First-principles data

According to r2SCAN+U, Mn5O8 (space group C2/m) has a ρ_calc of 4.23 g/cm3 and an E_compound − E_competing phases of 88 meV atom⁻¹. Experimentally, it has a density of 4.85 g/cm³ (monoclinic, 293 K). At the r2SCAN+rVV10 with independent particles and r2SCAN+rVV10's gap, where absorption reaches 1 per μm level, In2SSe2 (space group Cc) shows a photon energy at α = 1 × 10⁴ cm⁻¹ of 1.50 eV. At the r2SCAN+rVV10 level, CaMg5Sb2As2 (space group P-3m1) shows a ΔE_f of -0.78 eV/atom. According to DFT-PBEsol, Mo (space group Im-3m) has a density of electronic states g(E) within roughly 0.2 eV on either side of the Fermi level of 0.621 states/eV per atom, an avg. Fermi velocity v_F of 7.984 10⁵ m/s, an unscreened plasma energy averaged over polarisation directions of 8.808 eV and an orientationally averaged ρλ figure of merit of 5.900 10⁻¹⁶ Ω m². Experiment gives it a plasma energy of 7.5 eV. Experiment gives Mo (Im-3m) a product of resistivity and mean free path of 6.2 10⁻¹⁶ Ω m² (film, 295 K, by Fuchs' model, Fuchs-Sondheimer fit of resistivity against thickness). According to DFT (r2SCAN), BaCeO3 (space group Pnma) (nonmagnetic calculation) has a G of 50.8 GPa and an elastic modulus (E) of 134 GPa. At the DFT-PBE level, CrRh2Ti (space group Fm-3m) shows a ΔE_f of -0.38 eV/atom. At the GFN1-xTB (tight binding) level, Cu (space group Fm-3m) (pressurized to 1.5 GPa) shows a V/N of 13.7 Å³/atom. Measurements on Cu (Fm-3m) at ambient pressure find a volume of 11.83 Å³/atom (diffraction). At the r2SCAN+rVV10 level, BrClFTi (space group P4_2mc) shows a ρ_calc of 3.48 g/cm3 and an E_coh of 4.53 eV/atom. At the r2SCAN, Reuss's bound at 300 K level, CrHo2O6 (space group I4_1/acd) shows a bulk modulus in the Reuss approximation at room temperature from the r2SCAN meta-GGA of 112.8 GPa. At the r2SCAN+U level, BaFe2NaO6 (space group R-3m) shows a ρ_calc of 4.97 g/cm3. According to DFT (r2SCAN), Lu2S3 (space group Pnma) has a V/N of 20.3 Å³/atom. At the DFT-PBEsol level, GaNb6Sn (space group Pm-3) shows a V/N of 17.5 Å³/atom. According to DFT-PBEsol, wurtzite MgSe (space group P63mc) (-1% biaxial strain in the (0001) plane) has a calculated direct band gap of 2.611 eV. Measurements on unstrained MgSe (zinc blende, F-43m) find a band gap of 4.05 eV (300 K). At the r2SCAN, of the electrons alone, at long wavelengths level, Pb2IF3 (space group P4/nmm) shows a Δn of 0.272 and a refractive index of 2.130. At the DFT-PBEsol level, the (100) surface of Ir2Co (space group Immm) (5.3 Å film) (remark: doubtful) shows a magnetic moment of 0.64 Bohr magnetons per atom. According to PW91, Al2CuTi (space group P4/mmm) has a calculated band gap E_g of 0.00 eV. At the r2SCANh level, BiCsO6Th2 (space group Fm-3m) shows a magnetic moment of 0.00 Bohr magnetons per atom. At the DFT (r2SCAN) level, F4LiMn (space group P2_1/c) shows a V/N of 10.8 Å³/atom. According to r2SCAN+rVV10, TiReRuSb (space group P4/nmm) has a ρ_calc of 12.28 g/cm3, an E_compound − E_competing phases of 158 meV atom⁻¹, an E_coh of 5.87 eV/atom and a D(E_F) of 0.06 per eV per atom. At the DFT (LDA) level, NaCl-type ILi (biaxially strained by +1.5% in the (001) plane) shows a V/N of 25.2 Å³/atom. Experimentally, unstrained ILi (Fm-3m) has a volume of 27.00 Å³/atom (diffraction). At the r2SCAN+rVV10 level, As2Cl3SbSe3 (space group P31m) shows a ρ_calc of 3.74 g/cm3, an E_compound − E_competing phases of 49 meV atom⁻¹ and an E_coh of 2.84 eV/atom. According to DFT (r2SCAN), Zr2RhH (space group I4/mcm) has a magnetic moment of 0.00 Bohr magnetons per atom. At the hybrid DFT (HSE06) level, Br5PtRhSe (space group P-1) shows a calculated band gap E_g of 1.70 eV. According to DD-r2SCANH, BF4Na (space group P-4) has a calculated band gap E_g of 15.07 eV. According to r2SCAN+U+rVV10, Br2ClTi (space group Cmcm) has a ΔE_f of -1.54 eV/atom. At the DFT (r2SCAN) level, Cd3Gd2Pt15 (space group R-3m) shows a magnetic moment of 0.00 Bohr magnetons per atom. According to GW (G₀W₀@PBE), rhombohedral Al4C3 has a calculated band gap E_g of 2.10 eV. In experiments on it, the band gap is 2.3 eV (single crystal, optical absorption). According to hybrid DFT (HSE06), CaAl2O4 (space group P21/m) has a magnetic moment of 0.00 Bohr magnetons per atom. At the DFT-PBEsol level, As2Ga2InSb (space group Imm2) (biaxially strained by +1% in the (001) plane) shows a lowest optical phonon frequency at Γ (imaginary shown as negative) of 45.10 1/cm. At the DFT (r2SCAN) level, F6FeLiPd (space group P-31c) shows a ρ_calc of 4.64 g/cm3, an E_compound − E_competing phases of 16 meV atom⁻¹ and an E_coh of 4.07 eV/atom. According to HSE06@PBE, rock-salt SrSe (space group Fm-3m) (+3% biaxial strain in the (001) plane, other dimensions held) has a calculated direct band gap of 3.666 eV. In experiments on unstrained SrSe (NaCl structure, Fm-3m), the smallest direct gap is 4.47 eV (2 K, at X). According to DFT-PBE, tetragonal ZrOS (space group P4/nmm) (+2% biaxial strain in the (001) plane) (remark: doubtful) has a low-frequency dielectric constant of 25.7.